DFT results

Task: estimate the SCAN result for In2Al2NAs3 (Amm2) (+6.75% shear strain between [100] and [001]) (remark: doubtful: the average over energy may be far from the value at the Fermi level itself, and can even change the other way).
Answer: D(E) averaged from about 0.2 eV below to about 0.2 eV above EF 0.114 states/eV per atom

Q: What does r2SCAN give for tetragonal Hf-Pd-Al compound Hf4Pd15Al (P4/mmm, #123)?
A: The ωp is 2.58 eV, the vF,rms is 6.96 ×10⁵ m/s, the ρλ is 54.6 ×10⁻¹⁶ Ω m², the smallest principal plasma frequency is 2.11 eV, the largest intraband plasma frequency is 2.79 eV and the resistivity–mean free path product along the best axis is 45.1 ×10⁻¹⁶ Ω m².

Task: estimate the r2SCAN, with independent particles result for hexagonal titanium diboride.
Answer: Im(ñ) of the film at 193 nm 1.90 and thin-film refractive index (n) at λ = 193 nm 1.99

Q: What does r2SCAN give for hexagonal Sc-Al compound ScAl2 (P63/mmc, #194)?
A: The L* (CIELAB colour) is 83, the color coordinate a* is -2, the CIE b* is 6 and the CIELAB chroma C* is 6.

Task: estimate the r2SCAN+rVV10 result for R-3 ZnPtF6(01-12) on P-1 CaGe2O5(10-1).
Answer: work of interfacial separation 1.17 J/m^2, d_min (film–substrate) 1.89 Å and interfacial dipole 2.26 eV

Q: What does HSE06 give for trigonal lithium lanthanum arsenide Li3LaAs2 (P-3m1, #164)?
A: The computed band gap is 0.87 eV.

Task: estimate the MACE-MPA-0 (machine-learned potential) result for LaThN2I (P21/m).
Answer: Hill-averaged shear modulus GH 22.81 GPa, E_VRH 54.77 GPa, Hill-averaged Poisson ratio 0.201, polycrystalline longitudinal sound velocity 3.037 km s⁻¹, polycrystalline transverse sound velocity 1.859 km s⁻¹ and Debye temperature from elastic constants 205.1 K

Q: What does r2SCAN give for the (111) face of half-Heusler RhSbTi (Ti-terminated, with Rh beneath, from the bulk band edges)?
A: The VBM depth below vacuum is 3.88 eV.

Task: estimate the LDA result for GaB3N4 (Imm2) (at 2 GPa).
Answer: computed band gap 1.18 eV

Task: estimate the r2SCAN result for trigonal thallium platinum tin sulfide Tl2Pt3SnS6 (P-3m1, #164).
Answer: ⟨V_Bader⟩(Tl) 29.4 Å³, ⟨V_Bader⟩(Pt) 19.2 Å³, ⟨V_Bader⟩(Sn) 15.7 Å³ and ⟨V_Bader⟩(S) 24.8 Å³

Q: What does r2SCAN give for cubic Ta-Mn-Co-Al compound TaMnCoAl (F-43m, #216)?
A: The first-order pressure coefficient of the electronic gap is 5.4 meV/GPa, the computed band gap volume deformation potential is -1.23 eV, the computed dE_g^dir/d ln V is -0.49 eV and the B is 228 GPa.

Q: What does r2SCAN+rVV10 give for orthorhombic rubidium mercury cadmium arsenide RbHg2Cd2As3 (Pmmm, #47)?
A: The net magnetization is 0.00 μ_B/atom.

Task: estimate the PBEsol result for rhombohedral O6PtSb2Sr (R3, #146).
Answer: density 6.813 g cm⁻³, nearest-neighbor distance averaged over all atoms 2.079 Å, lattice parameter a 5.927 Å, unit cell dimension c 14.96 Å and average nearest-neighbor distance at the 6-coordinate Pt site 2.043 Å

Task: estimate the HISS result for CuAl2 (I4/mmm).
Answer: volume per atom 14.5 Å³/atom
When CuAl2 (I4/mcm) is measured, the volume is 14.96 Å³/atom (diffraction).

Task: estimate the r2SCAN result for rhombohedral Ga2In3P4Sb (R3m, #160) (+0.8% biaxial strain in the (0001) plane).
Answer: lowest optical phonon frequency at Γ (imaginary shown as negative) 30.61 cm⁻¹

Task: estimate the r2SCAN with HSE06 band edges result for the V_Zn defect in rhombohedral cadmium zinc sulfide Cd4ZnS5 (R3m, #160) (remark: further charges may be stable).
Answer: spectral width of the emission at T = 300 K (e⁻ capture, initial q = -1) 0.39 eV